Computed values

When EuRu(PO4)2 (C2/m, #12) is calculated with DFT (r2SCAN), the average volume per atom is 12.4 Å³/atom. We ran DFT-PBEsol on FeBiO4 (Cmmm, #65) (remark: doubtful) and found that its average volume per atom is 11.8 Å³/atom. We ran DFT (r2SCAN) on Zr3Mn2In3 (P-62m) and found that its average volume per atom is 20.4 Å³/atom. We ran optB88-vdW on Rh3AgGa2 (P2/m) and found that its average volume per atom is 14.8 Å³/atom. We ran r2SCAN+rVV10 on SrSeO3 (strontium selenite) (Pnma, #62) and found that its average volume per atom is 15.2 Å³/atom. In experiments on SrSeO3 (P21/m), the volume is 15.29 Å³/atom (295 K, diffraction). When Pd3PtAg4 (Immm, #71) is calculated with DFT (r2SCAN), the average volume per atom is 16.1 Å³/atom. When scheelite-type barium molybdate is calculated with HSE06+D3, the average volume per atom is 16.3 Å³/atom. Experiment gives it a volume of 16.67 Å³/atom (298 K, diffraction). When LuHBrI (P-3m1) (P-3m1 order with 25% unlike pairs) is calculated with rev-vdW-DF2, the average volume per atom is 23.0 Å³/atom. We ran r2SCAN-L on Ga3BP4 (Amm2, #38) and found that its average volume per atom is 19.0 Å³/atom. We ran DFT-PBEsol on stannite Cu2HgGeS4 (under uniaxial strain of -2.25% in the [110] direction) and found that its average volume per atom is 19.3 Å³/atom. When unstrained Cu2HgGeS4 (I-42m) is measured, the volume is 19.84 Å³/atom (diffraction). We ran DFT (r2SCAN) on Cu2NiIn (R3m, #160) and found that its average volume per atom is 13.5 Å³/atom. When NiTa2Ge2 (C2/m, #12) is calculated with DFT-PBEsol, the average volume per atom is 14.8 Å³/atom. When CsTlSn2F6 (Amm2, #38) is calculated with r2SCAN+rVV10, the average volume per atom is 20.3 Å³/atom. We ran DFT (r2SCAN) on AlHO (Cmmm) and found that its average volume per atom is 8.6 Å³/atom. When LiBaGaP2 (C2/m, #12) is calculated with DFT (r2SCAN), the average volume per atom is 22.2 Å³/atom. We ran PET-MAD-S 1.6 (machine-learned potential) on GaAl3N2As2 (Cm) (-1% biaxial strain in the (010) plane) and found that its average volume per atom is 15.6 Å³/atom. When LiTaPtCd (F-43m, #216) is calculated with DFT-PBEsol, the average volume per atom is 15.5 Å³/atom. We ran DFT (r2SCAN) on Dy2Ir3Al9 (Cmcm) and found that its average volume per atom is 16.5 Å³/atom. When Zn5GaAl2 (Pbam) is calculated with DFT (r2SCAN), the average volume per atom is 15.2 Å³/atom. When CsRbBr2I4 (R-3m) is calculated with DFT (r2SCAN), the average volume per atom is 44.6 Å³/atom. We ran DFT (r2SCAN) on Cu2MoO4 (P-1, #2) and found that its average volume per atom is 14.1 Å³/atom. When CdZn4Se4S (Imm2, #44) is calculated with DFT (r2SCAN), the average volume per atom is 23.2 Å³/atom. When MgZrIrNi (F-43m, #216) is calculated with rSCAN, the average volume per atom is 15.7 Å³/atom. We ran PET-MAD-S 1.6 (machine-learned potential) on LaAlC (Cmcm) and found that its average volume per atom is 18.5 Å³/atom. When La5V2O12 (C2/m, #12) is calculated with hybrid DFT (HSE06), the average volume per atom is 14.7 Å³/atom. When scheelite-type LuVO4 (I41/a) (at 10 GPa) is calculated with DFT (LDA), the average volume per atom is 10.3 Å³/atom. Experiment gives LuVO4 (I41/amd) at ambient pressure a volume of 12.80 Å³/atom (298 K, diffraction). We ran hybrid DFT (HSE06) on YbLa2O4I (P4/mmm, #123) (biaxially strained by +1% in the (001) plane) and found that its average volume per atom is 19.7 Å³/atom. We ran DFT (r2SCAN) on Hf4InC2As (P-6m2, #187) and found that its average volume per atom is 16.7 Å³/atom. When L12 CrNi3 (under uniaxial strain of +2% in the [001] direction) is calculated with hybrid DFT (HSE06) (remark: doubtful), the average volume per atom is 11.6 Å³/atom. We ran DFT (r2SCAN) on WRu2Ir (Amm2, #38) and found that its average volume per atom is 14.2 Å³/atom. When Mg4RhAu (C2/m, #12) is calculated with DFT (r2SCAN), the average volume per atom is 17.8 Å³/atom. When ordered Rb2Se0.5Te0.5 (R-3m, #166) is calculated with DFT (r2SCAN), the average volume per atom is 47.7 Å³/atom.